First-principles data

Experiment gives NaAl(CO3)(OH)2 (Imma) a volume of 9.84 Å³/atom (diffraction). AFQMC on the volume (with the RPA's size correction) predicts that orthorhombic NaAl(CO<sub>3</sub>)(OH)<sub>2</sub> (Imma) has an auxiliary-field QMC bulk modulus B of 60.3 GPa, a V<sub>AFQMC</sub> of 9.79 A^3/atom and an auxiliary-field quantum Monte Carlo correction to the volume of 0.5 %.